{"compound": "Al₂Cl₈Ra", "space_group": "P2/c, monoclinic", "method": "r2SCAN+rVV10", "energy above hull [meV/atom]": 0.0, "cohesive energy [eV/atom]": 3.96, "density [g/cm³]": 2.80, "formation energy with spin-orbit coupling [eV/atom]": -2.173}
{"compound": "AuPt₃Sb₄Sr₂", "space_group": "P4̄m2, tetragonal", "method": "r²SCAN", "field gradient Vzz (Sr) [×10²¹ V/m²]": -0.89, "field gradient's asymmetry (Sr)": 0.67, "quadrupole coupling size (Sr) [MHz]": 6.58, "highest NQR line (Sr) [MHz]": 1.06}
{"compound": "ordered ZnSe₀.₁₂₅Te₀.₈₇₅", "space_group": "Pmm2, orthorhombic", "method": "LAK", "remark": "doubtful: it includes the strain energy of another functional's geometry", "formation energy [eV/atom]": -0.62}
{"compound": "single-layer GaTe supported on Td-MoTe₂", "method": "r2SCAN+rVV10", "unrelaxed work of separation [J/m²]": 0.225, "spacing [Å]": 3.643, "work function of the contact [eV]": 4.821, "change of vacuum level on adding the sheet [eV]": -0.063}
{"compound": "Cu₇O₁₂Y", "space_group": "Im3̄, cubic", "system": "(100) surface plane, terminated by 2 O over 2 O and 4 Cu, from the bulk band edges", "method": "r²SCAN", "surface electron affinity [eV]": 6.46}
{"compound": "Na4SiO4", "space_group": "P-1", "system": "holes", "method": "HSE06 + SOC", "remark": "The holes are so heavy that they may hop rather than move in bands, which the calculation assumes", "Seebeck coefficient at 300 K (doping 1e+18 per cm³) [μV/K]": 793, "Seebeck coefficient at 300 K (doping 1e+19 per cm³) [μV/K]": 594, "Seebeck coefficient at 300 K (doping 1e+20 per cm³) [μV/K]": 397, "Seebeck coefficient at 300 K (doping 1e+21 per cm³) [μV/K]": 204}
{"compound": "PTO", "space_group": "Amm2, orthorhombic", "method": "AM05", "volume [Å³/atom]": 12.4, "expt.": "PbTiO3 (P4mm): volume = 12.66 Å³/atom (90 K, diffraction)"}
{"compound": "I₆MnNp", "space_group": "P3̄1m, trigonal", "method": "r2SCAN+U+rVV10", "electron density of states mass [m_e]": 7.1, "effective density of conduction states at 300 K [per cm³]": 4.8e+20, "distance to the next conduction band of its spin [eV]": 0.02, "hole mass [m_e]": 5.8, "hole density of states mass [m_e]": 8.9, "effective density of valence states at 300 K [per cm³]": 6.6e+20}
{"compound": "PdV₅W₄", "space_group": "P4/mmm, tetragonal", "method": "r2SCAN + SOC", "orbital moments (spins along c, Pd) [μB]": 0.009, "orbital moments (spins along a, Pd) [μB]": 0.006}
{"compound": "InAl3P2Sb2", "space_group": "Cm", "system": "+2.25% shear strain between [010] and [001]", "method": "HSE06", "lowest optical phonon at the zone centre (negative if imaginary) [cm⁻¹]": 49.53}
{"compound": "F₆Fr₂NaTi", "space_group": "C2/m, monoclinic", "method": "HSE06", "computed band gap [eV]": 3.22}
{"compound": "tetragonal silver indium sulfide", "system": "fluorine at the sulfur position, in the growth that favours it most", "method": "r2SCAN with HSE06 band edges", "formation energy with Fermi level in mid gap [eV]": 0.77}
{"compound": "Fr2US4", "space_group": "I4/mmm", "method": "r2SCAN+rVV10 shifted to the HSE06 gap", "refractive index at 589 nm (across c)": 1.52, "refractive index at 589 nm (along c)": 3.11}
{"compound": "CoFeHfSc", "space_group": "F4̄3m, cubic", "method": "r²SCAN", "volume [Å³/atom]": 15.4}
{"compound": "La2Zn2Si3", "space_group": "Cmcm", "method": "r²SCAN", "states at the Fermi level per eV per atom of its element (La 5d)": 0.53, "states at the Fermi level per eV per atom of its element (La 4f)": 0.095, "states at the Fermi level per eV per atom of its element (Zn 3d)": 0.012, "states at the Fermi level per eV per atom of its element (Si 3p)": 0.21}
{"compound": "CZnZr₂", "space_group": "P6₃/mmc, hexagonal", "method": "r²SCAN", "net magnetic moment [μB/atom]": 0.00}
{"compound": "TlIn2TiBr6", "space_group": "P-1", "method": "r2SCAN+U+rVV10", "hole mass (at 10° from b) [m_e]": 1.1, "hole mass (at 24° from the normal to the bc plane) [m_e]": 1.9, "hole mass (at 11° from the normal to the ab plane) [m_e]": 3.9}
{"compound": "CuInS₃Sr", "space_group": "P2₁/m, monoclinic", "system": "hole-type charge carriers", "method": "r2SCAN + SOC", "remark": "The undoped crystal's own electrons and holes change the coefficient by 10 μV/K or more up to 10¹⁸ per cm³ at 900 K, and the second set's often at heavier doping and lower temperature too. Those values hang on the gap, and on giving electrons and holes the same relaxation time. r2SCAN usually makes a gap too narrow. HSE06 gives these bands a gap of 1.67 eV", "Seebeck coefficient at 300 K (doping 1e+18 per cm³) [μV/K]": 647, "Seebeck coefficient at 300 K (doping 1e+19 per cm³) [μV/K]": 448, "Seebeck coefficient at 300 K (doping 1e+20 per cm³) [μV/K]": 248, "Seebeck coefficient at 300 K (doping 1e+21 per cm³) [μV/K]": 37}
{"compound": "HfTa4Mo5", "space_group": "P4/mmm", "method": "r²SCAN", "computed band gap [eV]": 0.00}
{"compound": "FeKS₃Ta", "space_group": "P2₁/m, monoclinic", "method": "HSE06", "computed band gap [eV]": 0.41}
{"compound": "ordered YRh₂Ga₁.₅Al₀.₅", "space_group": "P4̄m2, tetragonal", "method": "r²SCAN", "electrons per atom (filled shells, Ga 4p)": 2.2, "band centre from the Fermi level (filled shells, Ga 4p) [eV]": -3.13, "electrons per atom (filled shells, Al 3p)": 1.9, "band centre from the Fermi level (filled shells, Al 3p) [eV]": -3.48}
{"compound": "Mg3P2", "space_group": "P42/nmc", "system": "at 600 K", "method": "r²SCAN", "frequency below which heat is carried (50%) [cm-1]": 65, "frequency below which heat is carried (90%) [cm-1]": 139}
{"compound": "AcGa₂Ir₂Li", "space_group": "P3̄m1, trigonal", "method": "r²SCAN", "volume [Å³/atom]": 19.1}
{"compound": "FeGaS₇Tb₃", "space_group": "P6₃, hexagonal", "method": "r²SCAN", "bulk over shear modulus": 1.97, "longitudinal sound speed [km/s]": 4.50, "transverse sound speed [km/s]": 2.48, "mean sound speed [km/s]": 2.76, "Debye temperature [K]": 300, "minimum lattice thermal conductivity [W/(m K)]": 0.70}
{"compound": "AgHg2AlTe4", "space_group": "I-42m", "system": "temperature: 600, bands: hse06, carriers: electrons, doping: 19", "method": "strained cells' stresses (r2SCAN+rVV10)", "longitudinal modulus, as AMSET was given it [GPa]": 66}
{"compound": "CuIn₄Sc₅", "space_group": "P4/mmm, tetragonal", "method": "r²SCAN", "interband ε2 (0.5 eV)": 46, "interband ε2 (0.75 eV)": 31, "interband ε2 (1 eV)": 25, "interband ε2 (1.25 eV)": 21, "interband ε2 (1.5 eV)": 17, "interband ε2 (2 eV)": 16}
{"compound": "ErBe13", "space_group": "Fm-3c", "method": "r²SCAN", "permittivity at 633 nm (ε1)": 4.0, "permittivity at 633 nm (ε2)": 17}
{"compound": "CuSeTl", "space_group": "P4/nmm, tetragonal", "method": "r2SCAN+rVV10", "energy above hull [meV/atom]": 26, "cohesive energy [eV/atom]": 3.35, "density [g/cm³]": 8.61, "formation energy with spin-orbit coupling [eV/atom]": -0.250, "expt.": "formation enthalpy = -80.5 kJ/mol (298 K, EMF)"}
{"compound": "ordered Hf₀.₅Zr₀.₅O₂", "space_group": "Pc, monoclinic", "system": "pair made of silicon at the hafnium position and silicon at the hafnium position, an ordered alloy", "method": "HSE06", "remark": "some electrons of Si_Hf–Si_Hf(-2) may be the host's own", "binding energy (positive if they attract) (Si_Hf(-1) + Si_Hf(-1) → Si_Hf–Si_Hf(-2)) [eV]": 1.10}
{"compound": "AsBa₂MgSb", "space_group": "Cmc2₁, orthorhombic", "system": "hole-type charge carriers", "method": "HSE06 + SOC", "Seebeck coefficient at 900 K (doping 1e+18 per cm³) [μV/K]": 624, "Seebeck coefficient at 900 K (doping 1e+19 per cm³) [μV/K]": 428, "Seebeck coefficient at 900 K (doping 1e+20 per cm³) [μV/K]": 239, "Seebeck coefficient at 900 K (doping 1e+21 per cm³) [μV/K]": 86}
{"compound": "Ga3AlO6", "space_group": "P-1", "method": "r²SCAN", "highest polar longitudinal frequency [cm-1]": 816}
{"compound": "CeNiNpS₄", "space_group": "P2₁/m, monoclinic", "method": "r²SCAN", "sizes of spin moments (with spin-orbit coupling, Ce) [μB]": 0.84, "sizes of spin moments (with spin-orbit coupling, Ni) [μB]": 0.27, "sizes of spin moments (with spin-orbit coupling, Np) [μB]": 3.30}